Compound, Space group, Case, Theory, Remark, Result, measured
AgHg2SbBr2, I-42d, -, r²SCAN, -, electron effective mass 0.14 electron masses, -
magnesia, -, +2% biaxial strain in the (110) plane, GGA-PBEsol, -, lowest optical phonon at the zone centre (negative if imaginary) 332.9 cm⁻¹, -
SrGeTeS, Pmn21, -, r²SCAN, -, volume 28.1 Å³ per atom, -
Si35BC35N, P31m, -, time-dependent r2SCAN, -, main peak of electron energy loss by TDDFT 22.7 eV, -
stannic oxide, P4₂/nmc, -, HSE06+D3, -, calculated least direct gap 3.13 eV; density 7.54 g/cm³; energy above competing phases 174 meV/atom, "SnO2 (rutile, P42/mnm): band gap 3.7 eV (0 K); SnO2 (tetragonal, P42/mnm): density 6950 kg/m³ (293 K)"
CrB-type niobium monoboride, -, +1% uniaxial strain along [010], GGA-PBEsol, without LO-TO splitting, highest zone-center phonon 629 cm⁻¹, -
cesium tetrachloromercurate, Pnma, -, HSE06, -, calculated band gap 4.23 eV, -
beta-lithium antimonide, -, -, r²SCAN, -, formation energy -0.75 eV per atom, -
Ce₂SnPbO₆, R3, -, GGA-PBE, -, calculated band gap 1.41 eV, -
Cs2PtIrO4, C2/m, -, r²SCAN, -, density 6.82 g/cm³; energy above competing phases 29 meV/atom; cohesive energy 4.30 eV/atom; states at Fermi level 0.25 per eV per atom, -
NaI₃Br₃, P1, -, r²SCAN, -, electronic permittivity by r2SCAN 4.84, -
ZrCoAs, R3m, -, r²SCAN, -, density 7.86 g/cm³; energy above competing phases 78 meV/atom; cohesive energy 5.24 eV/atom, -
hcp scandium, -, at 4.5 GPa, r²SCAN, -, volume 23.2 Å³ per atom, Sc (P63/mmc) at ambient pressure: volume 25.00 Å³/atom (diffraction)
ordered AlP₀.₇₅As₀.₂₅, P4̄m2, -, PET-MAD-S 1.6 (machine-learned potential), -, shear modulus (Hill average) 45.73 GPa; Young's modulus (Hill average) 114.3 GPa; elastic constant C11 145.8 GPa; elastic constant C12 26.76 GPa; elastic constant C13 55.91 GPa; elastic constant C33 117.0 GPa, -
BiSbTe₃, C2/m, "2D form, 2 layers", SevenNet-0+D3(BJ) (machine-learned potential), -, cleavage energy 0.43 J/m², -
disodium tellurite, P2₁/c, -, r2SCAN+rVV10, -, electron effective mass 0.77 electron masses, -
dilithium tetrachlorozincate, Pmn2₁, -, r2SCAN+rVV10, -, shear modulus 7.6 GPa; Young's modulus 19.9 GPa, -
ZnHgSeTe, R3m, -, PET-OMAD-S (machine-learned potential), -, shear modulus (Hill average) 15.87 GPa; Young's modulus (Hill average) 42.80 GPa; elastic constant C11 67.23 GPa; elastic constant C12 32.83 GPa; elastic constant C13 34.55 GPa; elastic constant C33 88.33 GPa, -
YbTaO3, Pnma, -, r²SCAN, -, magnetic moment 0.00 μB per atom, -
900 °C-grown Ge with 10^20.44/cm³ Ga doping, -, -, VASP (PBEsol), -, log10 of the holes per cm³ 20.44; acceptor level 0.00790 eV; supersaturation -0.480 eV, -
"SnSe with 10^20.4 thallium dopant atoms per cubic centimetre, synthesized at 200 °C with the anion share set to 1", -, -, our DFT code (r2SCAN), -, log10 of the holes per cm³ 20.40; log10 of the solubility per cm³ 20.13, -
Th₂O₂SeS, P4/nmm, -, r²SCAN, -, density 9.06 g/cm³; energy above competing phases 1 meV/atom; cohesive energy 7.13 eV/atom, -
Sc₃Hf₂Se₆, C2/m, -, r2SCAN+rVV10, -, width of the hyperbolic range of photon energy 0.00 eV; chroma C* 36; lightness L* 61; redness a* 19; yellowness b* 30; least plasma energy over polarisations 2.41 eV, -
Mg₂Hf₂Ta₂O₁₁, C2/m, no spin, GGA-PBE, -, density 6.90 g/cm³; cohesive energy 6.96 eV/atom, -
cubic strontium fluoride, Fm3̄m, -, PET-MAD-S 1.6+D3(BJ) (machine-learned potential), -, mean lattice thermal conductivity at 300 K 9.823 W/(m K); mean lattice thermal conductivity at 300 K with a single isotope of each element 9.838 W/(m K), thermal conductivity 8 W/(m K) (undoped)
lithium indium oxide, I4₁/amd, -, r²SCAN, -, density 5.86 g/cm³; energy above competing phases -42 meV/atom; cohesive energy 4.36 eV/atom, -
ZrTaNb₂N₄, P4mm, -, PET-OMat-S (machine-learned potential), -, shear modulus (Hill average) 103.8 GPa; Young's modulus (Hill average) 277.3 GPa; elastic constant C11 459.3 GPa; elastic constant C12 281.4 GPa; elastic constant C13 152.1 GPa; elastic constant C33 458.6 GPa, -
cadmium telluride, -, -, r²SCAN, -, density-of-states mass of the holes 1.735 mₑ; holes' distance to the next band at their edge 0.00 eV; mean mass of the heavier carrier 0.60 mₑ, -
LiLa₃S₄, Pm3̄m, -, r2SCAN+rVV10, -, density 4.68 g/cm³; energy above competing phases 24 meV/atom; cohesive energy 5.61 eV/atom; states at Fermi level 0.27 per eV per atom, -
magnesite (magnesium carbonate), -, +1% biaxial strain in the (0001) plane, GGA-PBEsol, -, lowest optical phonon at the zone centre (negative if imaginary) 212.0 cm⁻¹; mean lattice thermal conductivity at 300 K 15.03 W/(m K); lattice thermal conductivity across the c axis at 300 K 15.24 W/(m K); lattice thermal conductivity along the c axis at 300 K 14.61 W/(m K); mean lattice thermal conductivity at 300 K with a single isotope of each element 15.40 W/(m K), "unstrained MgCO3 (magnesite, R-3c): thermal conductivity 5.83 W/(m K), thermal conductivity 5.83 W/(m K) (polycrystal, 298 K, average over crystal orientations), thermal conductivity 5.83 W/(m K) (polycrystal, 298 K)"
marcasite FeS2, Pnnm, -, GGA-PBEsol, -, shear modulus (Hill average) 140.1 GPa; Young's modulus (Hill average) 331.4 GPa; Poisson's ratio (Hill average) 0.182; longitudinal speed of sound in a polycrystal 8.394 km/s; transverse speed of sound in a polycrystal 5.231 km/s, "FeS2 (pyrite, Pa-3): shear modulus 125.7 GPa (single crystal, 298 K), Young's modulus 299.9 GPa, Poisson's ratio 0.15, longitudinal speed of sound 8.1 km/s, transverse speed of sound 5030 m/s"
MoSSe, -, "sheet, two layers, turned 180°, S over a hollow", HSEsol, -, calculated smallest direct gap 1.631 eV, -